According to r²SCAN+U, PuInK2O6 in Fm-3m has an electron occupation of the 3p subshell per potassium atom of 6.0, a barycentre of the filled part of the K 3p band referenced to the valence band edge Ev of -11.32 eV, an electron occupation of the 5s subshell per indium atom of 0.6, a barycentre of the filled part of the In 5s band referenced to the valence band edge Ev of -5.37 eV, an electron occupation of the 5p subshell per indium atom of 0.7 and a barycentre of the filled part of the In 5p band referenced to the valence band edge Ev of -3.27 eV.

According to r2SCAN, Ba2IrGa3 in P63/mmc has a wavelength of the reflectance dip of 520 nm and a reflectance at the dip of 41 %.

At the HSE06 level, TlAuPSe2S in C2/m shows a calculated Eg (direct) of 1.99 eV, a calculated fundamental gap including spin–orbit effects of 1.74 eV and a calculated lowest direct energy gap with spin–orbit effects of 1.94 eV.

According to r2SCAN, ZnCu2Mg in Fm-3m has a r2SCAN full-QHA average linear CTE at room temperature of 24.7 ppm/K and a fraction of the positive contribution to thermal expansion canceled by modes with negative Grüneisen parameters at room temperature (r2SCAN) of 0.00 %.

At the r2SCAN level, SnNb2C in C2/m shows a N_4d(EF) of Nb in states/(eV·Nb atom) of 0.73, a N_5s(EF) of Sn in states/(eV·Sn atom) of 0.050, a N_5p(EF) of Sn in states/(eV·Sn atom) of 0.25 and a N_2p(EF) of C in states/(eV·C atom) of 0.082.

According to r²SCAN+rVV10, CuBe2AlTe4 in I-42m has a formation enthalpy of -0.41 eV/atom.

According to r2SCAN, NiMn2Ge in P4/mmm has a shear modulus G of 71.0 GPa, a Young's modulus of 177 GPa, a Poisson's ratio of 0.24, a density of 7.66 g/cm³, a modulus of hydrostatic compression of 114 GPa and a Ranganathan–Ostoja-Starzewski anisotropy index of 0.44.

At the optB86b-vdW level, Rb6Te2SeS in P3 (remark: doubtful) shows a CBM effective mass of 0.51 mₑ.

According to PET-OMAD-S (machine-learned potential), CdO in R3m has an average volume per atom of 16.2 Å³/atom. In the lab, CdO (Fm-3m) shows a volume of 12.95 Å³/atom (diffraction).

At the r2SCAN level, Ba2IrO6 in P63mc (remark: without LO-TO splitting) shows a highest Γ-point phonon frequency of 747 1/cm.

At the MS2 level, BeMgGe2P4 in I-4 shows a calculated direct band gap of 1.694 eV.

At the r2SCAN level, the (001) surface of Sc2Rh4InAl in P4/mmm (ending in ScIn over 2 Rh) shows a vacuum work function of 3.92 eV.

At the SCAN level, Ga2Y in P6/mmm shows a formation enthalpy of -0.80 eV/atom. In the lab, it shows a formation enthalpy of -204 kJ/mol (by direct synthesis calorimetry).

At the r²SCAN + SOC level, conduction electrons in GaBaH5 in P2_1 shows a (PF/τ)_max (300 K) of 8.8 ×10¹⁰ W/(m K² s), a (PF/τ)_max (600 K) of 20 ×10¹⁰ W/(m K² s) and a (PF/τ)_max (900 K) of 32 ×10¹⁰ W/(m K² s).

According to r2SCAN, PdAgBaF6 in P1 has a mean Ag Bader volume of 18.7 Å³, a mean Ba Bader volume of 21.7 Å³, a mean Pd Bader volume of 12.4 Å³ and a mean F Bader volume of 12.6 Å³.

According to vdW-DF3-opt1, In2Cu3(0001) in P-3m1 (5.4 Å film) (remark: doubtful) has a DOS near EF (about ±0.2 eV) of 0.428 states/eV per atom.